Calculated properties

amorphous Mo38W18Ni13Si31 alloy | r²SCAN (remark: a learned potential made the glass; this method failed its lab check) | total thermal conductivity λ at T = 600 K 8.93 W/(m K)
magnesium tin antimonide MgSnSb in Cm | HSE06 | calculated energy gap including spin-orbit interaction 0.00 eV
SrTh(BO3)2 in R-3 | r²SCAN | hole effective mass in the ab plane 3.8 mₑ | effective mass of holes in the c direction 3.5 mₑ
a-Ti33.33O66.67 (at.%), substitutional Nb impurity at the Ti site, mean over sites | HSE06 (remark: this method missed its lab check; a learned potential made the glass; only 3 of 6 sites gave a value) | vertical charge transition level above the VBM, charge 0 to +1 2.80 eV | energy separation from the vertical 0 → +1 level up to the conduction band edge 1.44 eV
intermetallic ZrZnIn in P6_3/mmc | r²SCAN | volume 19 Å³ per atom
strontium aluminate in C2, valence-band holes | HSE06 with spin–orbit coupling (remark: The holes are so heavy that they may hop rather than move in bands, which the calculation assumes) | thermoelectric power at 900 K and a carrier density of 1e+18 cm⁻³ 876 μV/K | thermoelectric power at 900 K and a carrier density of 1e+19 cm⁻³ 678 μV/K | thermoelectric power at 900 K and a carrier density of 1e+20 cm⁻³ 479 μV/K | thermoelectric power at 900 K and a carrier density of 1e+21 cm⁻³ 281 μV/K
beta′-molybdenum trioxide, valence-band holes | r2SCAN with spin–orbit coupling | maximum power factor per unit relaxation time (PF/τ) at room temperature 19 ×10¹⁰ W/(m K² s) | maximum power factor per unit relaxation time (PF/τ) at 600 K 35 ×10¹⁰ W/(m K² s) | maximum power factor per unit relaxation time (PF/τ) at 900 K 46 ×10¹⁰ W/(m K² s)
C12H12Cl2CuN8O8 in C2/m | r2SCAN+rVV10 shifted to the HSE06 gap | n_a(589 nm) 1.54 | refractive index at 589 nm normal to the ab plane 1.80 | refractive index n along [010] at λ = 589 nm 1.91
Ba2HOBr in P3m1 | r2SCAN+rVV10 | phonon cutoff frequency 961 cm⁻¹ | highest long-wavelength LO phonon frequency ω_LO 961 cm⁻¹ | average phonon frequency 277 cm⁻¹ | Debye temperature from the mean lattice vibrational frequency 532 K | largest phonon band gap 271 cm⁻¹ | zero-point energy 51.6 meV atom⁻¹
4H-AlN in P63mc, N vacancy, site 2a at 0 0 0.31 | r2SCAN with HSE06 band edges | ZPL for capture of a valence-band hole (initial charge state 0) 4.14 eV | relaxation energy for hole capture in charge state 0 0.89 eV | avg. phonon energy (h⁺ capture at q = 0) 67 meV | lower bound to the Huang-Rhys S factor for hole capture at a centre in charge state 0 13.2 | classical activation energy for non-radiative capture of a hole by the defect with charge 0 2.97 eV | vertical emission energy for radiative hole capture by the 0 state 3.25 eV
amorphous Zn18Ge5Te77 oxide | r2SCAN+rVV10 (remark: a learned potential made the glass; this method failed its lab check; its conductivities tend to be low) | vibrational thermal conductivity at 600 K in the Allen–Feldman model 0.566 W/(m K)
sodium ruthenium lead oxide NaRuPb2O6 in P2_1/c, (001) slab, 4.0 Å film | GGA-PBEsol | maximum spin magnetic moment on a single atom 0.433 μ_B
C4H7NO4 in P21 | r2SCAN+rVV10 | vibrational free energy F_vib at T = 50 K 214 meV atom⁻¹ | vibrational free energy F_vib at T = 100 K 213 meV atom⁻¹ | vibrational free energy F_vib at T = 200 K 208 meV atom⁻¹ | vibrational free energy F_vib at T = 298 K 200 meV atom⁻¹ | vibrational free energy F_vib at T = 600 K 155 meV atom⁻¹ | vibrational free energy F_vib at T = 1000 K 60 meV atom⁻¹
copper nickel oxide Cu2NiO2 in P-3m1 | LDA | electronic DOS in a window of about ±0.2 eV centered on the Fermi energy 0.531 states/eV per atom | spin polarization near E_F 54.51 % | maximum spin magnetic moment on a single atom 0.782 μ_B
Ca2HgSn in Fm-3m | r²SCAN | energy above the hull (EAH) 0.0 meV atom⁻¹ | energy of cohesion 2.71 eV atom⁻¹ | mass per unit volume 5.93 g/cm3 | formation energy with SOC -0.749 eV atom⁻¹
tricobalt carbide in Pnma | r²SCAN | electron occupation of the 3d subshell per cobalt atom 7.7 | occupied Co 3d band center relative to the Fermi level -2.76 eV | electron occupation of the 2p subshell per carbon atom 3.5 | occupied C 2p band center relative to the Fermi level -6.16 eV
intermetallic Ba24Sr5 in Cm | r²SCAN | net magnetic moment μ 0.2 μ_B/atom
amorphous 73Ta2O5·27Y2O3 | r2SCAN with HSE06's shift (remark: a learned potential made the glass) | calculated band gap energy by the Tauc method 4.858 eV | refractive index at 633 nm 2.066
LaSiBO5 stillwellite in P3_1, substitutional F impurity at the O site, site 3a at 0.55 0.4 0.67 | HSE06 (remark: further charges may be stable) | transition level ε(+/-) measured from the VBM 5.02 eV | transition level ε(+/-) measured down from the CBM 2.16 eV
manganese hafnium zirconium sulfide Mn2HfZr2S8 in C2/m | PBEsol+DMFT | largest lasting magnetic moment of any d shell in the paramagnetic regime 4.752 μ_B | max. d-shell μ_inst 4.779 μ_B
Na2PtO2 in Immm | r²SCAN | volume 14 Å³ per atom [expt.: volume = 13.71 Å³/atom (diffraction)]
barium strontium gallium germanide BaSrGa2Ge2 in P6_3/mmc | r²SCAN | unscreened intraband plasma energy 2.89 eV | minimum unscreened ħω_p over polarizations 2.81 eV | lowest plasmon frequency 11.81 eV | α_s (opaque sample) 55 % | fraction of daylight transmitted by a 10-nm-thick film 27 % | energy width ΔE of the hyperbolic window 0.00 eV
thallium lead plutonium bromide Tl2PbPuBr8 in P2/m | r2SCAN+rVV10 | m_e* (DOS) 13 mₑ | N_c at room temperature 1.2e+21 cm^-3 | CB1–CB2 separation within the CBM spin channel 0.23 eV | effective mass of a hole (m*_h) 0.78 mₑ | density of states effective mass of holes 0.90 mₑ | effective DOS N_v (T = 300 K) 2.1e+19 cm^-3
intermetallic CrIr2Rh in I4/mmm, neutral Rh antisite on the Cr site, 32-atom cell | r²SCAN | average outward displacement of the defect's nearest neighbors 0.017 Å | max. displacement of host atoms 0.018 Å
potassium neodymium niobium oxide KNd2NbO6 in C2/m | r2SCAN shifted to the HSE06 gap | refractive index in the long-wavelength limit 1.96 | clamped-ion dielectric permittivity ε(∞) 3.85 | refractive index at 589 nm 2.00 | double refraction at long wavelengths 0.019 | refractive-index anisotropy at 589 nm 0.022 | Abbe's number 38
Sr4CrNb3O12 in Im-3m | HSE06 | calculated spin-resolved band gap (one channel) 3.90 eV
Cu2ZnSn0.125Ge0.875S4 in I-4, substitutionally disordered alloy | HSE06 | calculated band gap E_g 1.8 eV
yttrium nickel aluminum germanide YNiAl4Ge2 in R-3m, (10-11) slab, top layer Al, then Ge | r²SCAN | E_vac − E_F 4.8 eV
LiThNSe in R-3m | r²SCAN | m_e* (DOS) 0.62 mₑ | N_c at room temperature 1.2e+19 cm^-3 | energy separation between the two lowest conduction bands 1.13 eV | effective mass of a hole (m*_h) 1.1 mₑ | density of states effective mass of holes 3.2 mₑ | effective DOS N_v (T = 300 K) 1.4e+20 cm^-3
thulium iron germanide TmFe4Ge2 in Pnnm | r²SCAN | average QTAIM atomic volume of Tm 15.0 Å^3 | average QTAIM atomic volume of Fe 12.9 Å^3 | average QTAIM atomic volume of Ge 18.4 Å^3
platinum copper phosphide Pt5CuP in P4/mmm, +0.75% biaxial strain in the (001) plane | vdW-DF-C09 | electronic DOS in a window of about ±0.2 eV centered on the Fermi energy 0.787 states/eV per atom | strain-induced change in total energy 1.980 meV atom⁻¹ | average of the two in-plane principal stresses (tension taken as positive) 2.480 GPa
C13H8F2O in C2/c | r2SCAN+rVV10 | heat of formation -0.2 eV atom⁻¹